Simulation summary

According to DFT-r2SCAN, Ni5ZnAl2 (I4/mmm) has a magnitude of the Al quadrupole coupling constant of 0.232 MHz and a highest NQR transition frequency for Al of 0.069 MHz.
At the DFT-r2SCAN level, NOSrY (#57) shows a magnitude of the N quadrupole coupling constant of 0.429 MHz and a highest NQR transition frequency for N of 0.403 MHz.
According to DFT-r2SCAN, MgRh$_2$Sc (#123) has a magnitude of the Mg quadrupole coupling constant of 0.285 MHz, a highest NQR transition frequency for Mg of 0.086 MHz, an EFG V$_{zz}$ (Rh) of -5.96 ×10²¹ V/m² and a rhodium electric field gradient (EFG) asymmetry parameter of 0.85.
According to r²SCAN+rVV10, Bi$_2$Rb$_3$Sc (#72) has a magnitude of the Bi quadrupole coupling constant of 141 MHz and a highest NQR transition frequency for Bi of 23.3 MHz.
At the DFT-r2SCAN level, EuMo$_6$Se$_8$ (#148) shows a magnitude of the Mo quadrupole coupling constant of 1.75 MHz and a highest NQR transition frequency for Mo of 0.503 MHz.
At the DFT-r2SCAN level, Ag$_9$BaIn$_4$ (#140) shows a magnitude of the In quadrupole coupling constant of 97.2 MHz and a highest NQR transition frequency for In of 16.2 MHz.
At the DFT-r2SCAN level, Au$_3$La$_2$PtZn$_4$ (#115) shows a magnitude of the La quadrupole coupling constant of 2.46 MHz and a highest NQR transition frequency for La of 0.484 MHz.
According to DFT-r2SCAN, CaCrO4 (Cmcm) has a magnitude of the Cr quadrupole coupling constant of 1.18 MHz and a highest NQR transition frequency for Cr of 0.598 MHz. As measured, CaCrO4 (I41/amd) has a quadrupole coupling of 4.55 MHz (for Cr, for ⁵³Cr, at 295 K, by nuclear magnetic resonance).
At the DFT-r2SCAN level, CoNbP$_2$ (#62) shows a magnitude of the Co quadrupole coupling constant of 14.4 MHz and a highest NQR transition frequency for Co of 3.08 MHz.
At the DFT-r2SCAN level, BaCd$_2$F$_8$Sr (#82) shows a magnitude of the Sr quadrupole coupling constant of 12.2 MHz and a highest NQR transition frequency for Sr of 2.04 MHz.
According to DFT-r2SCAN, CoGaTi (#189) has a magnitude of the Ga quadrupole coupling constant of 25.7 MHz and a highest NQR transition frequency for Ga of 13.0 MHz.
At the DFT-r2SCAN level, CaScZn$_{10}$ (#47) shows a magnitude of the Sc quadrupole coupling constant of 8.02 MHz and a highest NQR transition frequency for Sc of 1.68 MHz.
According to DFT-r2SCAN, strontium aluminate (#178) has a magnitude of the Al quadrupole coupling constant of 2.66 MHz and a highest NQR transition frequency for Al of 0.784 MHz.
At the DFT-r2SCAN level, CoKS$_3$V (#11) shows a magnitude of the Co quadrupole coupling constant of 20.2 MHz, a highest NQR transition frequency for Co of 3.90 MHz, an EFG V$_{zz}$ (V) of -6.33 ×10²¹ V/m², a vanadium electric field gradient (EFG) asymmetry parameter of 0.02, a magnitude of the V quadrupole coupling constant of 7.96 MHz and a highest NQR transition frequency for V of 1.71 MHz.
According to DFT-r2SCAN, CuMnNi$_2$ (#123) has a magnitude of the Ni quadrupole coupling constant of 4.76 MHz, a highest NQR transition frequency for Ni of 2.38 MHz, an EFG V$_{zz}$ (Cu) of 0.95 ×10²¹ V/m², a copper electric field gradient (EFG) asymmetry parameter of 0.00, a magnitude of the Cu quadrupole coupling constant of 5.04 MHz and a highest NQR transition frequency for Cu of 2.52 MHz.
At the r²SCAN+rVV10 level, Be$_2$Cl$_8$Cs$_3$Na (#164) shows a magnitude of the Be quadrupole coupling constant of 0.295 MHz and a highest NQR transition frequency for Be of 0.147 MHz.
At the DFT-r2SCAN level, MoMn4Ir (F-43m) shows a magnitude of the Mn quadrupole coupling constant of 30.0 MHz and a highest NQR transition frequency for Mn of 9.01 MHz.
At the DFT-r2SCAN level, CaGaIrSn (#12) shows a magnitude of the Ga quadrupole coupling constant of 37.9 MHz, a highest NQR transition frequency for Ga of 19.1 MHz, an EFG V$_{zz}$ (Sn) of 16.5 ×10²¹ V/m² and a tin electric field gradient (EFG) asymmetry parameter of 0.01.
At the r²SCAN+rVV10 level, GeI$_6$Mg$_2$ (#162) shows a magnitude of the Ge quadrupole coupling constant of 0.179 MHz, a highest NQR transition frequency for Ge of 0.030 MHz, an EFG V$_{zz}$ (I) of 9.12 ×10²¹ V/m², an iodine electric field gradient (EFG) asymmetry parameter of 0.68, a magnitude of the I quadrupole coupling constant of 152 MHz and a highest NQR transition frequency for I of 42.3 MHz.
At the DFT-r2SCAN level, GdCu<sub>2</sub>Ge<sub>2</sub> (I4/mmm, No. 139) shows a magnitude of the Cu quadrupole coupling constant of 5.41 MHz, a highest NQR transition frequency for Cu of 2.71 MHz, an EFG V$_{zz}$ (Ge) of 6.15 ×10²¹ V/m², a germanium electric field gradient (EFG) asymmetry parameter of 0.02, a magnitude of the Ge quadrupole coupling constant of 29.1 MHz and a highest NQR transition frequency for Ge of 4.86 MHz.
At the r²SCAN+rVV10 level, LuNaSe$_2$ (#166) shows a magnitude of the Lu quadrupole coupling constant of 71.3 MHz, a highest NQR transition frequency for Lu of 15.3 MHz, an EFG V$_{zz}$ (Se) of -0.096 ×10²¹ V/m² and a selenium electric field gradient (EFG) asymmetry parameter of 0.00.
According to r²SCAN+rVV10, Bi$_2$Ca$_5$Sb$_2$ (#64) has a magnitude of the Sb quadrupole coupling constant of 609 MHz and a highest NQR transition frequency for Sb of 183 MHz.
At the r²SCAN+U level, SrHo<sub>2</sub>CuO<sub>5</sub> (Pnma, No. 62) shows a magnitude of the Cu quadrupole coupling constant of 72.1 MHz and a highest NQR transition frequency for Cu of 36.0 MHz.
At the DFT-r2SCAN level, LaGeSbO6 (P312) shows a magnitude of the Ge quadrupole coupling constant of 4.20 MHz, a highest NQR transition frequency for Ge of 0.700 MHz, an EFG V$_{zz}$ (Sb) of 3.76 ×10²¹ V/m², an antimony electric field gradient (EFG) asymmetry parameter of 0.00, a magnitude of the Sb quadrupole coupling constant of 49.4 MHz and a highest NQR transition frequency for Sb of 14.8 MHz.
At the r²SCAN+U level, MnO$_6$SnSr$_2$ (#123) shows a magnitude of the Mn quadrupole coupling constant of 59.3 MHz, a highest NQR transition frequency for Mn of 17.8 MHz, an EFG V$_{zz}$ (Sn) of 11.5 ×10²¹ V/m² and a tin electric field gradient (EFG) asymmetry parameter of 0.00.
According to DFT-r2SCAN, ordered Mg$_{2.5}$Zn$_{0.5}$Ga (#194) has a magnitude of the Ga quadrupole coupling constant of 3.38 MHz and a highest NQR transition frequency for Ga of 1.69 MHz.
According to r²SCAN+U, Ba$_4$CaCu$_2$F$_{28}$Fe$_4$ (#5) has a magnitude of the Cu quadrupole coupling constant of 72.9 MHz and a highest NQR transition frequency for Cu of 37.5 MHz.
According to r²SCAN+rVV10, C$_6$H$_4$Cu$_2$N$_4$S$_2$ (#14) has a magnitude of the S quadrupole coupling constant of 35.8 MHz and a highest NQR transition frequency for S of 18.0 MHz.
At the DFT-r2SCAN level, Ca$_2$Pt$_3$Si$_4$Zr (#115) shows a magnitude of the Zr quadrupole coupling constant of 13.3 MHz and a highest NQR transition frequency for Zr of 4.00 MHz.
According to r²SCAN+rVV10, RbRuH2Cl8 (P-1) has a magnitude of the Ru quadrupole coupling constant of 40.1 MHz, a highest NQR transition frequency for Ru of 11.5 MHz, an EFG V$_{zz}$ (H) of 2.06 ×10²¹ V/m², a hydrogen electric field gradient (EFG) asymmetry parameter of 0.02, a magnitude of the H quadrupole coupling constant of 0.142 MHz and a highest NQR transition frequency for H of 0.107 MHz.
According to DFT-r2SCAN, Co$_2$Mg$_3$Si (#227) has a magnitude of the Co quadrupole coupling constant of 7.46 MHz, a highest NQR transition frequency for Co of 1.60 MHz, an EFG V$_{zz}$ (Si) of -3.06 ×10²¹ V/m² and a silicon electric field gradient (EFG) asymmetry parameter of 0.00.
At the DFT-r2SCAN level, SrPtGeSi (Cmcm) shows a magnitude of the Ge quadrupole coupling constant of 32.6 MHz, a highest NQR transition frequency for Ge of 5.36 MHz, an EFG V$_{zz}$ (Si) of -2.56 ×10²¹ V/m² and a silicon electric field gradient (EFG) asymmetry parameter of 0.66.